Calculated properties

trigonal Al3 Cu2 Ir1 (#164) by MACE-MPA-0 (machine-learned potential) (remark: without LO-TO splitting) => top zone-centre optical mode 325 cm-1
orthorhombic Cu1 V5 (#65) by PET-MAD-S 1.6 (machine-learned potential) (remark: without LO-TO splitting) => top zone-centre optical mode 276 cm-1
trigonal Ge1 Mn1 O6 Te1 (#149) by r2SCAN+U (remark: without LO-TO splitting) => top zone-centre optical mode 701 cm-1
Sn2Pb3Si3 (Cmm2), -1% biaxial strain in the (001) plane by DFT-r2SCAN (remark: without LO-TO splitting) => top zone-centre optical mode 376 cm-1
Sc2S (P-3m1), +3.6% uniaxial strain along [1-100], other dimensions held by DFT-PBEsol (remark: without LO-TO splitting) => top zone-centre optical mode 341 cm-1
Ti2TaGe3 (Pmmm) by DFT-PBEsol (remark: without LO-TO splitting) => top zone-centre optical mode 278 cm-1
BaCaMgSbP (Cmc21) by r2SCAN+rVV10 (remark: without LO-TO splitting) => top zone-centre optical mode 300 cm-1
triclinic C4H5NO4Te (#2) by rVV10 (remark: without LO-TO splitting) => top zone-centre optical mode 3138 cm-1
tetragonal Ge1 Hg1 Li2 Se4 (#121) by r2SCAN+rVV10 (remark: without LO-TO splitting) => top zone-centre optical mode 373 cm-1
orthorhombic Al1 Ni1 Ta1 (#74), using the TaAgAl cell parameters by PET-OMat-S (machine-learned potential) (remark: without LO-TO splitting) => top zone-centre optical mode 412 cm-1
ilmenite-type MnVO3 (#2) by r2SCAN+U (remark: without LO-TO splitting) => top zone-centre optical mode 673 cm-1
tetragonal Br2 P1 Sb1 Sr4 (#119), external pressure of 4 GPa by DFT-r2SCAN (remark: without LO-TO splitting) => top zone-centre optical mode 272 cm-1
orthorhombic Al1 As4 B1 In2 (#38) by PET-MAD-S 1.6 (machine-learned potential) (remark: without LO-TO splitting) => top zone-centre optical mode 517 cm-1
hexagonal Nb1 Ru1 Si1 (#187), (10-10) plane strained biaxially by +1% by DFT-PBEsol (remark: without LO-TO splitting) => top zone-centre optical mode 374 cm-1
trigonal Ir3 Mo1 Si5 (#156) by PET-OMat-S (machine-learned potential) (remark: without LO-TO splitting) => top zone-centre optical mode 349 cm-1
rhombohedral ordered ScSe0.2Te0.8 (#166) by MACE-MPA-0 (machine-learned potential) (remark: without LO-TO splitting) => top zone-centre optical mode 196 cm-1
B2 ScZn (Pm-3m) by DFT-r2SCAN (remark: without LO-TO splitting) => top zone-centre optical mode 203 cm-1
orthorhombic Cd1 O4 Sn3 (#38), (001) plane strained biaxially by -1% by rVV10 (remark: without LO-TO splitting) => top zone-centre optical mode 487 cm-1
Ta6W5Co (Immm) by MACE-MPA-0 (machine-learned potential) (remark: without LO-TO splitting) => top zone-centre optical mode 192 cm-1
monoclinic Ca1 F6 S1 (#12) by PET-MAD-S 1.6 (machine-learned potential) (remark: without LO-TO splitting) => top zone-centre optical mode 549 cm-1
Sc2Ru3Sn (Cmmm) by PET-MAD-S 1.6 (machine-learned potential) (remark: without LO-TO splitting) => top zone-centre optical mode 268 cm-1
orthorhombic Mg2 O4 Pd1 (#65) by DFT-PBEsol (remark: without LO-TO splitting) => top zone-centre optical mode 596 cm-1
hexagonal Se2 W1 (#187) by r2SCAN+rVV10 (remark: without LO-TO splitting) => top zone-centre optical mode 311 cm-1 [observed: Se2 W1 (P63/mmc): highest zone-centre phonon 310 cm⁻¹ (resonant Raman scattering)]
monoclinic Hf1 Na2 O3 (#15) by DFT-PBEsol (remark: without LO-TO splitting) => top zone-centre optical mode 711 cm-1
tetragonal In1 Sb1 Sn1 (#107) by PET-OMat-S (machine-learned potential) (remark: without LO-TO splitting) => top zone-centre optical mode 91 cm-1
tetragonal Ag4 Co1 Sc5 (#123) by MACE-MPA-0 (machine-learned potential) (remark: without LO-TO splitting) => top zone-centre optical mode 227 cm-1
Pd2Zn (Pnma) by DFT-r2SCAN (remark: without LO-TO splitting) => top zone-centre optical mode 228 cm-1
V2AlC (R-3m) by DFT-HSE06 (remark: without LO-TO splitting) => top zone-centre optical mode 732 cm-1
Ca2PbCl6 (P-31m) by PET-OMat-S+D3(BJ) (machine-learned potential) (remark: without LO-TO splitting) => top zone-centre optical mode 236 cm-1
monoclinic Ca5 P8 (#12) by DFT-r2SCAN (remark: without LO-TO splitting) => top zone-centre optical mode 467 cm-1
rhombohedral Ag1 Al4 (#166), -2% strain applied along the [11-20] axis by DFT-r2SCAN (remark: without LO-TO splitting) => top zone-centre optical mode 335 cm-1
Ba2GeSe4 (P21/m) by r2SCAN+rVV10 (remark: without LO-TO splitting) => top zone-centre optical mode 291 cm-1